First-principles data

Formula & Space group & Theory & Remark & Heat of formation [eV per atom] & experiment \\
\hline
zircon-type holmium orthophosphate & - & DFT-r2SCAN & - & -3.33 & formation enthalpy = -1972 kJ/mol (powder, 298.15 K, oxide-melt solution calorimetry) \\
Sc$_4$CoCu$_2$Al & #166 & DFT-r2SCAN & - & -0.31 & - \\
ordered In$_{1.5}$Al$_{0.5}$O$_3$ & #148 & DFT-r2SCAN & - & -2.19 & - \\
InGa$_4$PAs$_4$ & #8 & DFT-PBEsol & - & -0.29 & - \\
La$_2$RuGa$_{10}$ & #139 & SOGGA & - & -0.50 & - \\
In$_2$ZrI$_6$ & #148 & rev-vdW-DF2 & - & -1.05 & - \\
Ti$_3$P & #82 & DFT-r2SCAN & - & -0.91 & - \\
IrRhZnGa & #216 & MS2 & doubtful: it includes the strain energy of another functional's geometry & -0.51 & - \\
AgAuSn2 & P21/m & DFT-r2SCAN & - & 0.02 & - \\
Rb2AgMnS4 & Fddd & r2SCAN+rVV10 & - & -0.84 & - \\
Cu$_2$Mg$_2$Hg$_3$CdGa$_2$Te$_{10}$ & #5 & r2SCAN+rVV10 & - & -0.41 & - \\
NaGaSnS$_4$ & #82 & PET-OMAD-S (machine-learned potential) & - & -0.70 & - \\
VPd$_2$Pt & #123 & rSCAN & doubtful: it includes the strain energy of another functional's geometry & -0.37 & - \\
MoNi5 & P-62m & PET-OMat-S (machine-learned potential) & - & -0.06 & - \\
Hf$_2$VIn & #123 & DFT-r2SCAN & - & -0.12 & - \\
YZrSb & #129 & r2SCAN+rVV10 & - & -0.97 & - \\
Ca$_2$MnS$_3$ & #62 & DFT-r2SCAN & - & -1.92 & - \\
Sc3IrIn2Al3 & P-62m & PET-OMAD-S (machine-learned potential) & - & -0.63 & - \\
Mg$_3$Al$_8$Si$_3$P$_{14}$ & #6 & DFT-PBEsol & - & -0.50 & - \\
Ga$_9$As$_8$N & #1 & DFT-HSE06 & - & -0.37 & - \\
TiPdSi & #187 & vdW-DF3-opt1 & - & -0.75 & - \\
Nb$_2$MoSe & #129 & DFT-r2SCAN & - & -0.43 & - \\
K$_3$AuSeS & #161 & DFT-r2SCAN & - & -1.14 & - \\
MnPd8Pt2 & C2/m & DFT-r2SCAN & - & -0.16 & - \\
RbMoF$_6$ & #148 & DFT-HSE06 & - & -2.78 & formation enthalpy = -2099 kJ/mol (298 K, alkaline hypochlorite hydrolysis calorimetry) \\
LaRh$_2$ & #141 & DFT-r2SCAN & - & -0.54 & - \\
MgZrN$_2$ & #141 & r2SCANh & - & -1.63 & - \\
Y$_3$ScO$_6$ & #148 & DFT-r2SCAN & - & -3.87 & - \\
LaIBr & P21/m & vdW-DF-C09 & - & -1.93 & - \\
Nb$_8$Mn & #139 & DFT-HSE06 & - & 0.17 & - \\
Rh$_2$MnIn & #123 & DFT-r2SCAN & - & -0.50 & - \\
C14 ScMn2 & P63/mmc & DFT-HSE06 & - & -0.01 & - \\